1. ZrTe (space group P-6m2): PET-OMAD-S (machine-learned potential) min. optical phonon freq. at Γ (imag. as negative) 209.2 cm-1, directionally averaged linear coefficient of thermal expansion (CTE) at 300 K 9.062 ppm/K, average Grüneisen parameter at 300 K 1.551, C_P(T = 300 K) 48.12 J/(mol K), entropy at 298.15 K 69.26 J/(mol K)
2. YCuSn (space group P63mc): PBEsol, harmonic PBEsol first phonon gap edge ratio (upper/lower, 1 if gapless) 1, PBEsol zero-point energy 25.5 meV/atom, S_vib (298 K, PBEsol) 111.9 J/(mol K), harmonic lattice specific heat at 298 K computed with the PBEsol functional 72.0 J/(mol K)
3. AlB3N4 (space group P-43m): DFT-PBEsol directionally averaged linear coefficient of thermal expansion (CTE) at 300 K 2.612 ppm/K, average Grüneisen parameter at 300 K 0.947, C_P(T = 300 K) 88.08 J/(mol K), entropy at 298.15 K 44.608 J/(mol K)
4. LiMn2FeO6 (space group R3): PBEsol, harmonic, at constant volume harmonic lattice specific heat at 298 K computed with the PBEsol functional 185 J/(mol K)
5. NaCl-type NaH: DFT-PBEsol (remark: doubtful) directionally averaged linear coefficient of thermal expansion (CTE) at 300 K 34.47 ppm/K, average Grüneisen parameter at 300 K 1.213, C_P(T = 300 K) 35.58 J/(mol K), entropy at 298.15 K 38.12 J/(mol K); vs measured: linear thermal expansion coefficient = 64 10⁻⁶/K (300 to 673 K), heat capacity = 36.4 J/(mol K) (298.15 K, evaluated compilation), standard entropy = 40 J/(mol K) (cubic, 298 K)
6. ordered ZnTe0.25S0.75 (space group P-43m): DFT-PBEsol directionally averaged linear coefficient of thermal expansion (CTE) at 300 K 7.381 ppm/K, average Grüneisen parameter at 300 K 0.853, C_P(T = 300 K) 46.32 J/(mol K), entropy at 298.15 K 65.22 J/(mol K)
7. Zn2GeSiN4 (space group Pc), element: Ge: r²SCAN+rVV10, harmonic upper-to-lower edge frequency ratio of the lowest phonon band gap (r2SCAN, 1 if no gap) 1.05, r2SCAN-calculated energy of zero-point motion 85.7 meV/atom, r2SCAN vibrational entropy at 298 K 120.8 J/(mol K), r2SCAN Ge-projected mean phonon frequency ⟨ω⟩ 287 cm-1, germanium mean force constant ⟨F⟩ calculated with r2SCAN 466 N/m
8. Y2PS (space group P4/mmm): DFT-PBEsol directionally averaged linear coefficient of thermal expansion (CTE) at 300 K 9.671 ppm/K, average Grüneisen parameter at 300 K 1.585, C_P(T = 300 K) 92.96 J/(mol K), entropy at 298.15 K 111.88 J/(mol K)
9. hexagonal Na3Sb (space group P63/mmc): DFT-PBEsol directionally averaged linear coefficient of thermal expansion (CTE) at 300 K 26.70 ppm/K, α_⊥c(300 K) 31.47 ppm/K, α_c at 300 K 17.14 ppm/K, average Grüneisen parameter at 300 K 1.175, C_P(T = 300 K) 99.44 J/(mol K), entropy at 298.15 K 170.92 J/(mol K); vs measured: standard entropy = 176.2 J/(mol K) (298 K)
10. MgRhB4 (space group Cmmm): PBEsol, quasi-harmonic to first order, at constant pressure, with the electrons' part, if any isobaric heat capacity C_p at 300 K (PBEsol) 102.0 J/(mol K)
11. rock-salt ZnO (space group Fm-3m): DFT-PBEsol directionally averaged linear coefficient of thermal expansion (CTE) at 300 K 13.84 ppm/K, average Grüneisen parameter at 300 K 2.141, C_P(T = 300 K) 44.22 J/(mol K), entropy at 298.15 K 48.20 J/(mol K); vs measured: ZnO (Fm-3m): linear thermal expansion coefficient = 15.9 10⁻⁶/K (nanostructure, 298 K, X-ray powder diffraction); ZnO (P63mc): Grüneisen parameter = 0.81, standard entropy = 43.64 J/(mol K) (single crystal, 298.15 K, calorimetry); ZnO (zincite, P63mc): heat capacity = 40.25 J/(mol K) (298 K)
12. hexagonal-diamond Ge (space group P63/mmc), under 3 GPa pressure: DFT-PBEsol min. optical phonon freq. at Γ (imag. as negative) 45.83 cm-1, directionally averaged linear coefficient of thermal expansion (CTE) at 300 K 4.069 ppm/K, α_⊥c(300 K) 3.817 ppm/K, α_c at 300 K 4.574 ppm/K, average Grüneisen parameter at 300 K 0.580, C_P(T = 300 K) 22.99 J/(mol K); vs measured: Ge (Fd-3m) at ambient pressure: linear thermal expansion coefficient = 5.75 10⁻⁶/K (300 K, handbook value), Grüneisen parameter = 0.72 (298 K); Ge (diamond cubic, Fd-3m) at ambient pressure: linear thermal expansion coefficient = 5.7 10⁻⁶/K (298 K); Ge (diamond structure, Fd-3m) at ambient pressure: heat capacity = 23.347 J/(mol K) (298.15 K); Ge (diamond, Fd-3m) at ambient pressure: linear thermal expansion coefficient = 5.75 10⁻⁶/K
13. Ga2InP3 (space group P3m1): PET-OMAD-S (machine-learned potential) entropy at 298.15 K 175.98 J/(mol K)
14. TiZr2N3 (space group I4/mmm): PET-OMAD-S (machine-learned potential) min. optical phonon freq. at Γ (imag. as negative) 167.9 cm-1, directionally averaged linear coefficient of thermal expansion (CTE) at 300 K 8.368 ppm/K, average Grüneisen parameter at 300 K 2.052, C_P(T = 300 K) 118.08 J/(mol K), entropy at 298.15 K 111.90 J/(mol K)
15. Cu3Au-type HfIr3: DFT-PBEsol min. optical phonon freq. at Γ (imag. as negative) 135.0 cm-1, directionally averaged linear coefficient of thermal expansion (CTE) at 300 K 6.454 ppm/K, average Grüneisen parameter at 300 K 2.214, C_P(T = 300 K) 99.08 J/(mol K), entropy at 298.15 K 144.24 J/(mol K)
16. wurtzite ZnTe, under 1.5 GPa pressure: DFT-PBEsol entropy at 298.15 K 81.20 J/(mol K); vs measured: ZnTe (zincblende, F-43m) at ambient pressure: standard entropy = 18.68 cal/(mol K) (298 K)
17. BaMoSi2O6 (space group I4/m): PET-OMat, harmonic (on a structure that the potential relaxed and DFT didn't) upper-to-lower edge frequency ratio of the lowest phonon band gap (machine-learning potential, 1 if no gap) 1.03, vibrational zero-point energy calculated with a machine learning force field 79.7 meV/atom, vibrational contribution to the entropy at T = 298 K (ML potential) 195 J/(mol K), lattice specific heat C_v at 298 K (harmonic phonons, ML potential) 175 J/(mol K)
18. D022 NbAl3 (space group I4/mmm): DFT-PBEsol min. optical phonon freq. at Γ (imag. as negative) 174.4 cm-1, directionally averaged linear coefficient of thermal expansion (CTE) at 300 K 8.720 ppm/K, α_⊥c(300 K) 8.161 ppm/K, α_c at 300 K 9.836 ppm/K, average Grüneisen parameter at 300 K 1.509, C_P(T = 300 K) 88.48 J/(mol K)
19. A15 Nb3Sn (space group Pm-3n): PBEsol with the coupling to phonons Sommerfeld coefficient 39.00 mJ/(mol K²); vs measured: Sommerfeld coefficient = 54.8 mJ/(mol K²) (below 22 K, by relaxation calorimetry, on a polycrystal)
20. hexagonal MgB2: DFT-PBEsol directionally averaged linear coefficient of thermal expansion (CTE) at 300 K 8.085 ppm/K, average Grüneisen parameter at 300 K 1.258, C_P(T = 300 K) 49.20 J/(mol K), entropy at 298.15 K 33.87 J/(mol K); vs measured: linear thermal expansion coefficient = 8.3 10⁻⁶/K (298 K, approximate value), heat capacity = 11.43 cal/(mol K) (293 K), standard entropy = 8.6 cal/(mol K) (298 K)
21. PaOF3 (space group Cc): r²SCAN+rVV10, harmonic r2SCAN-calculated energy of zero-point motion 49.5 meV/atom, r2SCAN vibrational entropy at 298 K 122.0 J/(mol K), C_v (r2SCAN, harmonic, T = 298 K) 106.5 J/(mol K)
22. alpha-WB: PET-OMAD-S (machine-learned potential) min. optical phonon freq. at Γ (imag. as negative) 118.4 cm-1, directionally averaged linear coefficient of thermal expansion (CTE) at 300 K 7.317 ppm/K, average Grüneisen parameter at 300 K 2.239, C_P(T = 300 K) 38.54 J/(mol K), entropy at 298.15 K 43.08 J/(mol K); vs measured: linear thermal expansion coefficient = 6.9 10⁻⁶/K (293 to 2478 K, approximate), heat capacity = 33.52 J/(mol K) (298.16 K), standard entropy = 33.1 J/(mol K) (tetragonal, 298 K)
23. NaScP2Se6 (space group P-31c): a learned potential, harmonic, at constant volume, on a structure that the potential relaxed and DFT didn't lattice specific heat C_v at 298 K (harmonic phonons, ML potential) 225 J/(mol K)
24. TlYS2 (space group R-3m): PET-OMAD-S (machine-learned potential) min. optical phonon freq. at Γ (imag. as negative) 48.36 cm-1, directionally averaged linear coefficient of thermal expansion (CTE) at 300 K 22.27 ppm/K, α_⊥c(300 K) 7.777 ppm/K, α_c at 300 K 51.26 ppm/K, average Grüneisen parameter at 300 K 2.126, C_P(T = 300 K) 98.60 J/(mol K)
25. SiTiN2 (space group R-3m): DFT-PBEsol entropy at 298.15 K 45.12 J/(mol K)
26. antifluorite Mg2Ge (space group Fm-3m): PET-MAD, by thermodynamic integration T_m (universal MLIP) 1484 K, heat of fusion by a universal potential 84.3 kJ/mol, solid-to-liquid volume change predicted by a foundation-model potential 4.4 %; vs measured: melting point = 1115 °C (CaF2 type, congruent, thermal analysis)
27. LiAg2Si (space group Fm-3m): DFT-PBEsol min. optical phonon freq. at Γ (imag. as negative) 104.9 cm-1, directionally averaged linear coefficient of thermal expansion (CTE) at 300 K 20.77 ppm/K, average Grüneisen parameter at 300 K 2.257, C_P(T = 300 K) 95.72 J/(mol K), entropy at 298.15 K 136.68 J/(mol K)
28. ordered Hg0.5Zn0.5Te (space group P3m1): DFT-PBEsol min. optical phonon freq. at Γ (imag. as negative) 23.71 cm-1, directionally averaged linear coefficient of thermal expansion (CTE) at 300 K 5.868 ppm/K, α_⊥c(300 K) 5.365 ppm/K, α_c at 300 K 6.874 ppm/K, average Grüneisen parameter at 300 K 0.606, C_P(T = 300 K) 48.78 J/(mol K)
29. chalcopyrite CuGaS2: DFT-PBEsol min. optical phonon freq. at Γ (imag. as negative) 84.50 cm-1, directionally averaged linear coefficient of thermal expansion (CTE) at 300 K 7.449 ppm/K, average Grüneisen parameter at 300 K 0.965, C_P(T = 300 K) 90.12 J/(mol K), entropy at 298.15 K 117.52 J/(mol K); vs measured: linear thermal expansion coefficient = 8.83 10⁻⁶/K (295 K, quoted from Yamamoto et al. 1979), heat capacity = 89.2 J/(mol K) (single crystal)
30. Ba2AgSb (space group Fm-3m), temperature: 300: PET-OMat, anharmonic (SCPH), at 300 K (on a structure that the potential relaxed and DFT didn't) MLIP-based SCPH volume V at T = 300 K 37.61 Å3/atom, MLP-based SCPH phonon entropy S_ph at 300 K 220.8 J/(mol K)
31. Hf4Zr4N (space group P-3m1): PBEsol, quasi-harmonic to first order, at constant pressure isobaric heat capacity C_p at 300 K (PBEsol) 216.9 J/(mol K)
32. NbIr3 (space group Pm-3m): PET-OMAD-S (machine-learned potential) min. optical phonon freq. at Γ (imag. as negative) 136.0 cm-1, directionally averaged linear coefficient of thermal expansion (CTE) at 300 K 6.015 ppm/K, average Grüneisen parameter at 300 K 2.034, C_P(T = 300 K) 96.24 J/(mol K), entropy at 298.15 K 135.32 J/(mol K)